Task: estimate the BLYP result for tetragonal BaZrN₂ (P4/nmm) (at 16 GPa).
Answer: lowest zone-center optical phonon frequency (negative if imaginary) 88.13 cm^-1

Q: What does r2SCAN give for hexagonal Ti₂Sn (P6₃/mmc) (at 600 K)?
A: The median velocity of phonons carrying heat along the worst-conducting direction is 2.1 km s⁻¹ and the median heat-carrier lifetime in the least thermally conductive direction is 8.4 ps.

Task: estimate the r2SCAN result for hexagonal Ti₃Ir₂Ge₃ (P6̄2m).
Answer: J_s 0.037 T and spin polarization at E_F -1 %

Q: What does r2SCAN give for HfZr2Ga9 (P4/mmm)?
A: The worst-axis resistivity scaling figure of merit ρ_0 × λ is 9.83 ×10⁻¹⁶ Ω m².

Q: What does r2SCAN give for orthorhombic Y₅Ag₂Ga₂ (Cmce)?
A: The gallium 4p occupation number per atom is 2.6 and the occupied Ga 4p band center relative to the Fermi level is -1.61 eV.

Task: estimate the r2SCAN result for hexagonal Mg₂Be₃(PO₄)₃(OH)·6H₂O (P6₃).
Answer: minimum H–O interatomic distance 0.97 angstrom, minimum P–O interatomic distance 1.53 angstrom, minimum Be–O interatomic distance 1.59 angstrom and minimum Mg–O interatomic distance 2.07 angstrom

Q: What does r2SCAN give for cubic ScNi₂Ge (Fm3̄m)?
A: The total magnetic moment per atom is 0.0 Bohr magnetons per atom.

Task: estimate the r2SCAN result for tetragonal ZrTi₂Ga₅ (I4/mmm).
Answer: bulk modulus K 116 GPa

Q: What does LDA give for monoclinic Li₈Se₃SO₁₆ (P2)?
A: The conduction-band effective mass is 0.77 m0.

Task: estimate the RS-DDH result for tetragonal SrCuSeF (P4/nmm) (+1.5% biaxial strain in the (001) plane).
Answer: calculated E_g^dir 2.540 eV and median optical transition energy 7.101 eV
Experimentally, SrCuSeF (P4/nmm) has a band gap of 2.8 eV (film, UV-vis-NIR optical transmission).

Q: What does r2SCAN give for tetragonal La₃RuPt₂ (P4/mmm)?
A: The reflectance at 450 nm is 49 %, the reflectance at 550 nm is 57 %, the reflectance at 633 nm is 54 % and the reflectance at 650 nm is 54 %.

Q: What does r2SCAN give for a (312̄)-oriented surface of monoclinic silver plumbite (Ag₂PbO₂) (C2/c) (a half layer of Ag termination above O)?
A: The Δz of surface Ag (positive away from the slab center) is -0.64 angstrom.